Task: estimate the r²SCAN result for Y5Hf (Cmmm).
Answer: E_hull 162 meV/atom, atomization energy per atom 4.33 eV/atom, DOS at EF 1.18 per eV per atom, γ_band 16.68 mJ/(mol K²), theoretical density 5.57 g/cm3 and SOC-corrected formation energy 0.160 eV/atom

Task: estimate the r²SCAN result for Ba2Pd7 (R-3m).
Answer: E_hull 0.0 meV/atom, atomization energy per atom 4.11 eV/atom, DOS at EF 0.73 per eV per atom, γ_band 15.39 mJ/(mol K²) and theoretical density 9.38 g/cm3

Q: What does PBEsol+DMFT give for NiPSiO (Pmc21)?
A: The linear specific heat coefficient γ is 11.540 mJ/(mol K²).

Task: estimate the r²SCAN result for BaYB12 (Fm-3m).
Answer: E_hull 9 meV/atom, atomization energy per atom 6.23 eV/atom, DOS at EF 0.07 per eV per atom, γ_band 2.2 mJ/(mol K²) and theoretical density 4.07 g/cm3

Task: estimate the GGA-PBEsol result for SnPb2SiO8 (Cmmm).
Answer: lowest zone-centre optic mode frequency (negative when imaginary) 58.07 cm^-1, orientation-averaged linear thermal expansion coefficient αL(300 K) 4.227 ppm/°C, macroscopic Grüneisen parameter at 300 K 0.818, Cp (300 K) 228.8 J/(mol K) and standard entropy at 298.15 K 239.3 J/(mol K)

Task: estimate the r²SCAN result for TiZn6Al (Cmmm).
Answer: E_hull 106 meV/atom, atomization energy per atom 2.21 eV/atom, DOS at EF 0.28 per eV per atom, γ_band 5.28 mJ/(mol K²) and theoretical density 6.58 g/cm3

Q: What does r²SCAN give for Pt3Bi2 (Ibam)?
A: The E_hull is 85 meV/atom, the atomization energy per atom is 4.46 eV/atom, the DOS at EF is 0.33 per eV per atom, the γ_band is 3.85 mJ/(mol K²), the theoretical density is 16 g/cm3 and the SOC-corrected formation energy is -0.012 eV/atom.

Task: estimate the r²SCAN result for ScNi2In2 (P-3m1).
Answer: E_hull 13 meV/atom, atomization energy per atom 4.03 eV/atom, DOS at EF 0.34 per eV per atom, γ_band 3.95 mJ/(mol K²) and theoretical density 7.42 g/cm3

Q: What does r²SCAN give for MoP (Pnma)?
A: The superconducting energy gap is 0.16 meV, the superconducting gap spread is 48 %, the London penetration depth λL is 69 nm, the SC coherence length (ξ) is 350 nm, the phonon-enhanced Sommerfeld coefficient is 3.2 mJ/(K² mol of formula units) and the spin-summed density of states at the Fermi energy is 0.47 per eV per atom.
In the lab, MoP (P-6m2) shows a Sommerfeld coefficient of 2.38 mJ/(mol K²) (from the heat capacity, on a single crystal).

Task: estimate the r²SCAN result for SmNi2Si2 (I4/mmm).
Answer: E_hull 0.0 meV/atom, DOS at EF 0.60 per eV per atom, γ_band 7.10 mJ/(mol K²) and theoretical density 7.06 g/cm3

Task: estimate the r²SCAN result for CoRh2Pt5 (Fmmm).
Answer: E_hull 23 meV/atom, atomization energy per atom 5.56 eV/atom, DOS at EF 1.03 per eV per atom, γ_band 19.36 mJ/(mol K²), theoretical density 17.63 g/cm3 and SOC-corrected formation energy -0.055 eV/atom

Q: What does r²SCAN give for Ba2Pd6ZnIn (R-3)?
A: The E_hull is 80 meV/atom, the atomization energy per atom is 3.82 eV/atom, the DOS at EF is 0.41 per eV per atom, the γ_band is 9.6 mJ/(mol K²) and the theoretical density is 8.19 g/cm3.

Task: estimate the PET-OMat, harmonic, on a structure that the potential relaxed and DFT didn't result for BaIr2O5 (Imma).
Answer: MLIP ratio of the top to the bottom of the first phonon gap (1 if gapless) 1.09, MLIP zero-point energy E_ZPE 58.4 meV/atom and vibrational entropy at 298 K from a machine-learning potential 192.8 J/(mol K)

Q: What does PBEsol+DMFT give for MoSeTe (P-3m1)?
A: The linear specific heat coefficient γ is 3.336 mJ/(mol K²).

Task: estimate the PBEsol+DMFT result for Ru2Ir9Co (P4/mmm) ((100) biaxial strain, ε = +0.5%).
Answer: linear specific heat coefficient γ 27.98 mJ/(mol K²)

Task: estimate the r²SCAN result for Ti4MoC5 (R-3m).
Answer: E_hull 48 meV/atom, atomization energy per atom 7.04 eV/atom, DOS at EF 0.21 per eV per atom, γ_band 5.0 mJ/(mol K²) and theoretical density 5.68 g/cm3